Q: What does r2SCAN+rVV10 give for Dy1 K2 Pm1 S4 (#10)?
A: The formation energy is -2.18 eV per atom.

Task: estimate the r2SCAN meta-GGA result for cubic perovskite CsMgF3.
Answer: formation energy -3.46 eV per atom

Q: What does RPA@r2SCAN give for In2Si5 (R-3m)?
A: The formation energy is 0.52 eV per atom.

Task: estimate the r2SCAN meta-GGA result for HfPdGe (P21/m).
Answer: formation energy -0.86 eV per atom

Q: What does DFT-LDA give for La4 S1 Se5 (#2) (remark: doubtful: it includes the strain energy of another functional's geometry)?
A: The formation energy is -1.92 eV per atom.

Q: What does DFT (PBEsol) give for Au3Ag3In2 (P3m1)?
A: The formation energy is 0.04 eV per atom.

Q: What does DFT (PBEsol) give for Cs2 F6 Mn1 V1 (#225)?
A: The formation energy is -2.52 eV per atom.

Task: estimate the r2SCAN+D3 result for LiNO3 (R-3c).
Answer: formation energy -1.06 eV per atom
As measured, it has a formation enthalpy of -482.9 kJ/mol, or -1.001 eV/atom (298.15 K, National Bureau of Standards evaluation of thermochemical measurements).

Task: estimate the SevenNet-l3i5 (machine-learned potential) result for Ag1 Ge1 H6 Tl1 (#149).
Answer: formation energy 0.37 eV per atom

Task: estimate the r2SCAN meta-GGA result for Mn1 Sc3 Zn2 (#123).
Answer: formation energy -0.28 eV per atom

Task: estimate the r2SCAN+U result for Bi1 Ni1 O3 (#62).
Answer: formation energy -1.22 eV per atom

Q: What does rev-vdW-DF2 give for Ge2 Pd1 Rb2 S6 (#71)?
A: The formation energy is -0.65 eV per atom.

Q: What does MS1 give for Cu3AsTe2Se2 (C2)?
A: The formation energy is -0.07 eV per atom.

Task: estimate the r2SCAN meta-GGA result for Au2 Mg2 Y1 (#139).
Answer: formation energy -0.67 eV per atom

Task: estimate the PET-OMAD-S (machine-learned potential) result for Cs2 Pb1 S4 Zn2 (#12).
Answer: formation energy -0.92 eV per atom

Task: estimate the r2SCAN meta-GGA result for In2 Mn1 Pd8 (#12).
Answer: formation energy -0.43 eV per atom

Task: estimate the HSE06 hybrid DFT result for Ga3 Y1 Zn1 (#107).
Answer: formation energy -0.45 eV per atom

Q: What does r2SCAN+rVV10 give for Br6 Re1 Tl1 (#15)?
A: The formation energy is -0.53 eV per atom.

Task: estimate the r2SCAN meta-GGA result for Hf23 O64 Pa1 Sc1 Si7 (#1).
Answer: formation energy -3.61 eV per atom

Task: estimate the DFT-LDA result for Ga4 Hg1 P4 S1 (#160) (remark: doubtful: it includes the strain energy of another functional's geometry).
Answer: formation energy -0.38 eV per atom

Q: What does r2SCAN+rVV10 give for AgMgI3 (P-31m)?
A: The formation energy is -0.81 eV per atom.

Q: What does HSE06 hybrid DFT give for Ag1 Pt1 Sc1 Zn1 (#216)?
A: The formation energy is -0.69 eV per atom.

Q: What does r2SCAN meta-GGA give for La2 P1 Pt6 (#12)?
A: The formation energy is -1.01 eV per atom.

Task: estimate the MACE-MPA-0 (machine-learned potential) result for Mo1 Nb5 (#65).
Answer: formation energy -0.04 eV per atom